Calculated properties

Formula & Space group & Case & Theory & Result & lab value \\
\hline
Al$_3$Ag & No. 139 & - & GGA-PBE & density of states N(E) averaged over approximately E$_F$ ± 0.2 eV 0.332 states/eV per atom; mean Fermi speed 13.35 10⁵ m/s & - \\
ZrMg$_2$ & No. 129 & - & r²SCAN & V/N 22.6 A^3/atom & - \\
SnScNaS$_4$ & No. 51 & - & r²SCAN & density ρ 3.17 g/cm^3; energy of cohesion 4.23 eV per atom & - \\
Mg2MnH7 & Cmcm & - & GGA-PBE & density ρ 2.50 g/cm^3; signed distance to the hull of all other phases (positive above) -8 meV atom⁻¹; energy of cohesion 2.47 eV per atom & - \\
Na2Te & Fm-3m & -1.6% biaxial strain in the (001) plane & GGA-PBE & calculated direct band gap 2.047 eV & - \\
elpasolite FeKCs$_2$F$_6$ & - & - & G0W0@r²SCAN & minimum direct quasiparticle gap within a single spin channel (G_0W_0, r²SCAN starting point) 8.39 eV; energy separation between spin-up and spin-down conduction band edges from one-shot GW on r2SCAN 2.18 eV; QP gap E$_g$ from r2SCAN-based G0W0 6.59 eV; energy separation between the spin-up and spin-down valence band maxima in single-shot GW starting from r2SCAN 1.80 eV & - \\
Co$_2$Se$_2$ICl & No. 25 & - & r²SCAN+rVV10 & V/N 21.4 A^3/atom & - \\
V$_2$CN & No. 187 & - & optB88-vdW & V/N 10.4 A^3/atom & - \\
MoSm$_2$SiO$_8$ & No. 82 & - & r²SCAN & high-frequency dielectric constant 4.29; lowest optic-mode frequency ω$_{opt}$,min 80 cm^-1; highest optical phonon frequency for q → 0 including the nonanalytic term 942 cm^-1; Reststrahlen band width (Re ε < 0) within 770–1250 cm⁻¹ 104 cm^-1 & - \\
BiSb$_3$Te$_6$ & No. 6 & atomically thin sheet, 2-layer slab & MACE-MPA-0+D3(BJ) (machine-learned potential) & cleavage energy 0.50 J m⁻² & - \\
antifluorite Na2Se & Fm-3m & - & TASK & harmonic average of the effective mass of holes over crystal directions 1.262 m₀ & - \\
C15 ZrV2 & Fd-3m & - & PW91 & density of states N(E) averaged over approximately E$_F$ ± 0.2 eV 1.818 states/eV per atom & - \\
palladium (Pd) & - & - & GFN1-xTB (tight binding) & V/N 15.8 A^3/atom & volume = 14.75 Å³/atom (diffraction) \\
Tl$_3$RhSr & No. 221 & - & r²SCAN & E$_f$ -0.16 eV per atom & - \\
titanium dioxide (TiO$_2$) & No. 129 & - & HSE & calculated electronic band gap 2.95 eV & TiO2 (phase not stated): band gap = 3.2 eV (pure) \\
In$_3$AlPAs$_3$ & No. 38 & - & PW91 & excess enthalpy over a mechanical mixture of Amm2 In$_4$PAs$_3$ and Amm2 Al$_4$PAs$_3$ 11.96 meV atom⁻¹ & - \\